crystal	symmetry	method	volume [Å³/atom]	measured
hexagonal BaF2	P-62m	DFT-PBE	18.3	BaF2 (Fm-3m): volume 19.86 Å³/atom (diffraction)